Sc$_2$ZrZnN (space group P4/mmm, No. 123) | r2SCAN meta-GGA | formation energy relative to the convex hull 28 meV per atom | cohesive energy per atom 5.05 eV per atom | N(E$_F$) 0.38 per eV per atom | γ$_{band}$ 4.45 mJ/(mol K²) | crystallographic density D$_x$ 5.10 g/cm^3
ordered NiGa$_{0.5}$Al$_{0.5}$ (space group Fm-3m, No. 225) | r2SCAN meta-GGA | formation energy relative to the convex hull 18 meV per atom | cohesive energy per atom 4.46 eV per atom | N(E$_F$) 0.41 per eV per atom | γ$_{band}$ 1.92 mJ/(mol K²) | crystallographic density D$_x$ 7.53 g/cm^3
La2IrB10 (space group Pbam) | r2SCAN meta-GGA | formation energy relative to the convex hull 0.0 meV per atom | cohesive energy per atom 6.59 eV per atom | N(E$_F$) 0.16 per eV per atom | γ$_{band}$ 4.8 mJ/(mol K²) | crystallographic density D$_x$ 6.78 g/cm^3 | ΔH$_f$ (incl. SOC) -0.677 eV per atom
Ba$_5$In$_2$As (space group I4/mcm, No. 140) | r2SCAN meta-GGA | formation energy relative to the convex hull 70 meV per atom | cohesive energy per atom 2.90 eV per atom | N(E$_F$) 0.59 per eV per atom | γ$_{band}$ 11.20 mJ/(mol K²) | crystallographic density D$_x$ 4.99 g/cm^3
IrGe (space group Pnma, No. 62) | PBEsol + SOC | superconducting gap Δ 0.55 meV | superconducting gap spread 66 % | London penetration depth λ$_L$ 59 nm | coherence length 97 nm | γ (with electron-phonon mass enhancement) 4.9 mJ/(K² mol of formula units) | N_↑(E$_F$) + N_↓(E$_F$) 0.58 per eV per atom; vs expt.: Sommerfeld coefficient 3.52 mJ/(mol K²) (below 6 K, from the heat capacity, on a polycrystal)
ordered Si$_{0.5}$Ge$_{0.5}$O$_2$ (space group C222$_1$, No. 20) | DFT (PBEsol) | directionally averaged linear coefficient of thermal expansion (CTE) at 300 K 16.86 ppm/°C | thermodynamic Grüneisen parameter γ$_{th}$ at 300 K 0.455 | C$_p$ at 300 K 49.65 J/(mol K) | entropy S at T = 298.15 K 53.25 J/(mol K)
MgSi$_2$B$_2$O$_8$ (space group P-1, No. 2) | r2SCAN+rVV10, harmonic, at constant volume | harmonic heat capacity C$_V$ at 298 K (r2SCAN) 181 J/(mol K)
ordered CuVSe$_{1.5}$S$_{1.5}$ (space group Pm, No. 6) | PBEsol+DMFT | linear specific heat coefficient γ 8.600 mJ/(mol K²)